First-principles data

With r2SCAN+rVV10, we obtain for monoclinic SrY₄Se₅ (space group No. 12) a volume per atom of 24.7 Å3/atom. With vdW-DF2, we obtain for trigonal Pt₂Mg₃ (space group No. 164) a volume per atom of 19.9 Å3/atom. With r2SCAN+rVV10, we obtain for cubic PmPdSb (space group No. 216) a volume per atom of 24.6 Å3/atom. Calculations on rhombohedral ordered In₀.₅Ga₀.₅S (space group No. 160) with PET-OMat-S+D3(BJ) (machine-learned potential) yield a volume per atom of 23.7 Å3/atom. Calculations on Cr3Si-type Nb₃Pt with PET-OMat-S (machine-learned potential) yield a volume per atom of 17.6 Å3/atom. As measured, Nb3Pt (Pm-3n) has a volume of 17.16 Å³/atom (diffraction). Calculations on trigonal RbCoO₆Br (space group No. 149) with DFT-r2SCAN yield a volume per atom of 14.3 Å3/atom. With DFT-r2SCAN, we obtain for orthorhombic Ta₂PdSi₂ (space group No. 71) a volume per atom of 15.0 Å3/atom. With DFT-r2SCAN, we obtain for MgFeIr4Ga2 (space group P4/mmm) a volume per atom of 13.8 Å3/atom. Calculations on TiRh2 (space group Cmmm) (-0.5% biaxial strain in the (001) plane) with PET-OMAD-S (machine-learned potential) yield a volume per atom of 13.9 Å3/atom. Calculations on monoclinic ZrTa₂NiSi₄ (space group No. 6) with SevenNet-0 (machine-learned potential) yield a volume per atom of 15.8 Å3/atom. Calculations on tetragonal InGa₂P₃ (space group No. 119) ((001) plane strained biaxially by +2.4%) with PBEsol+D3 yield a volume per atom of 22.2 Å3/atom. Calculations on monoclinic Hf₄PtSi₅ (space group No. 11) with DFT-r2SCAN yield a volume per atom of 16.6 Å3/atom. With DFT-PBEsol, we obtain for monoclinic Cs₂Fe₂I₅Br (space group No. 8) a volume per atom of 39.9 Å3/atom. With r2SCAN+U, we obtain for orthorhombic Li₃VF₆ a volume per atom of 10.0 Å3/atom. In the lab, Li3VF6 (C2/c) shows a volume of 10.46 Å³/atom (diffraction). With MACE-MPA-0 (machine-learned potential), we obtain for tetragonal Ni₂B (space group No. 140) a volume per atom of 8.8 Å3/atom. Experiment gives it a volume of 8.82 Å³/atom (diffraction). Calculations on MgPtPd2 (space group P4/mmm) (+1% biaxial strain in the (001) plane) with HSE12s yield a volume per atom of 15.2 Å3/atom.